MoW2MgN6 (P1, No. 1)
functional: DFT-HSE06
calculated electronic band gap: 0.65 eV

Ti2MnTl2Se6 (C2/m, No. 12)
functional: r2SCAN+rVV10 shifted to the HSE06 gap
refractive index at 589 nm for light polarized at 40° to a: 3.15
b-axis refractive index at 589 nm: 3.32
refractive index (589 nm, 25° from c): 3.29

ZnIr4Ca2Ge3 (P-4m2, No. 115)
functional: DFT (LDA)
mean density of states in a window of roughly ±0.4 eV centred on E_F: 0.374 states/eV per atom

MnGeSe3 (P21/m, No. 11), at 300 K
functional: r2SCAN+rVV10
remark: metallic, and in good metals electrons carry most of the heat; the lattice part leaves out scattering by electrons, so may be too high
lattice thermal conductivity κ_L in the a direction: 2.8 W/mK
κ_lat (b axis): 3.9 W/mK
κ_lat (c axis): 0.70 W/mK

F-43m SiGe(110)/R-3m Ca2PI(10-11) heterostructure
functional: r2SCAN+rVV10 with HSE06 band edges
valence band offset of SiGe with respect to Ca2PI: 0.949 eV
conduction band offset of SiGe with respect to Ca2PI: -0.367 eV

Co5Nb4As5 (I-4, No. 82)
functional: DFT-r2SCAN
highest polar LO phonon frequency: 345 cm^-1

YCoAl2 (Cmcm)
functional: DFT-r2SCAN
electron–phonon mass-enhancement parameter λ: 0.44
percentage of the electron-phonon coupling constant λ from the three lowest branches: 24 %
critical temperature for superconductivity: 0.69 K
superconducting critical temperature T_c (anisotropic calculation): 0.88 K
McMillan T_c: 0.81 K
Allen–Dynes T_c: 0.82 K

CuCoGe (P4/nmm, No. 129)
functional: DFT-r2SCAN
interband part of Im ε(ω) at a photon energy of 3 eV: 11
interband part of Im ε(ω) at a photon energy of 5 eV: 7.8

Mn3Ba2Sb2O2 (I4/mmm, No. 139)
functional: DFT-r2SCAN
largest sphere-integrated spin magnetisation: 4.10 μB
experimental value: ordered moment 3.56 μB (single crystal, for Mn, 6 K, single-crystal neutron diffraction)

InPtRh2 (I4/mmm, No. 139)
functional: DFT-r2SCAN
per-atom electron population of the occupied In(5p) states: 2.1
barycentre of the filled part of the In 5p band referenced to the Fermi energy: -4.02 eV

Tc5Si3 (P4/mmm, No. 123)
functional: DFT-r2SCAN
bulk elastic modulus: 277 GPa

Bi2Y2O7 (P21, No. 4)
functional: DFT-r2SCAN
static ε_r: 23.1

Pnma PbCl2(001) with a Fd-3m Si(111) overlayer
functional: r2SCAN+rVV10
shortest distance across the interface: 2.16 angstrom

Ga4Zn2Ca (C2/m, No. 12)
functional: DFT-r2SCAN
Ca 3d partial density of states at the Fermi level per eV per Ca atom: 0.14
Zn 3d partial density of states at the Fermi level per eV per Zn atom: 0.007
Ga 4s partial density of states at the Fermi level per eV per Ga atom: 0.030
Ga 4p partial density of states at the Fermi level per eV per Ga atom: 0.19

Ti3Na2O7 (P21/m, No. 11)
functional: DFT-HSE06
magnetization M: 0.00 Bohr magnetons per atom

CdAg2SiSe4 (I-42m, No. 121), positive charge carriers (holes)
functional: r2SCAN with spin–orbit coupling
remark: The undoped crystal's own electrons and holes change the coefficient by 10 μV/K or more up to 10¹⁹ per cm³ at 900 K, and the second set's often at heavier doping and lower temperature too. Those values hang on the gap, and on giving electrons and holes the same relaxation time. r2SCAN usually makes a gap too narrow. HSE06 gives these bands a gap of 1.40 eV
thermoelectric power at 900 K and a carrier density of 1e+18 cm⁻³: 198 μV/K
thermoelectric power at 900 K and a carrier density of 1e+19 cm⁻³: 527 μV/K
thermoelectric power at 900 K and a carrier density of 1e+20 cm⁻³: 341 μV/K
thermoelectric power at 900 K and a carrier density of 1e+21 cm⁻³: 159 μV/K

Ni2CuZn5 (I4/mmm)
functional: MACE-MPA-0 (machine-learned potential)
lowest Γ-point phonon frequency excluding acoustic modes (imaginary reported as negative): 77.82 cm^-1

LiGdNiSn (F-43m)
functional: DFT-r2SCAN
energy above hull (E_hull): 0.0 meV/atom
crystal binding energy relative to isolated atoms: 3.95 eV atom⁻¹
ρ: 8.02 g/cm3
formation energy with SOC: -0.574 eV atom⁻¹

NiZnCaF6 (P42nm, No. 102), at 300 K
functional: r2SCAN+U
lattice thermal conductivity κ_L in the a direction: 3.7 W/mK
κ_lat (b axis): 3.7 W/mK
κ_lat (c axis): 4.7 W/mK

AgTi3 (Pm-3n, No. 223), -1% biaxial strain in the (001) plane
functional: PET-OMat-S (machine-learned potential)
lowest Γ-point phonon frequency excluding acoustic modes (imaginary reported as negative): 115.2 cm^-1

AlBa2Te4 (P21/m, No. 11)
functional: r2SCAN+rVV10
DOS at the Fermi level: 0.070 per eV per atom

VTiTlO6 (P42nm, No. 102)
functional: DFT-r2SCAN
V_zz(V): -2.67 ×10²¹ V/m²
V quadrupolar asymmetry parameter η_Q: 0.66
V NQCC (absolute value): 3.36 MHz
max. NQR freq. (V): 0.687 MHz

ZrMgSc2 (P4/mmm, No. 123)
functional: DFT-r2SCAN
bulk elastic modulus: 60 GPa

Mn2BiSrO6 (Cm, No. 8)
functional: r2SCAN+U
magnetisation μ_0M: 0.70 T
spin polarisation at the Fermi level: 100 %

Bi2Sr3O (Cmcm, No. 63), (150) facet, top layer O, then Bi
functional: r2SCAN+rVV10
direction-averaged surface stress (tensile positive): 0.4 N/m

GdNHBr (P63mc, No. 186)
functional: r2SCAN+rVV10 shifted to the HSE06 gap
ordinary refractive index at 589 nm: 2.11
refractive index at 589 nm for light polarized along c: 1.99

MoV2CrN4 (P-3m1, No. 164), P-3m1 order with 18% unlike pairs
functional: DFT-PBEsol
calculated electronic band gap: 0.00 eV

Fm-3m Pt(111) on F-43m BeSe(110), fit 2
functional: r2SCAN+rVV10
remark: this method failed a lab check: work of separation
work of separation (WoS): 1.58 J m⁻²

Ga2GeO5 (Cmcm, No. 63)
functional: GW (G0W0@r2SCAN)
calculated smallest valence-to-conduction band separation at the same k-point: 5.46 eV
spectral weight of the quasiparticle peak at the VBM: 0.79
renormalisation factor Z at the conduction-band minimum: 0.84
calculated band gap including spin-orbit coupling: 5.24 eV
calculated smallest direct gap including spin–orbit coupling (SOC): 5.47 eV

Ba2NF (R-3m, No. 166), at 2 GPa
functional: GW (G0W0@PBE)
calculated electronic band gap: 1.77 eV

SrGaOsO6 (P312)
functional: DFT-r2SCAN
formation enthalpy: -1.85 eV atom⁻¹

In3Ru (P42/mnm, No. 136), (100) facet, top layer 2 In, then RuIn2
functional: DFT-r2SCAN
work function: 4.40 eV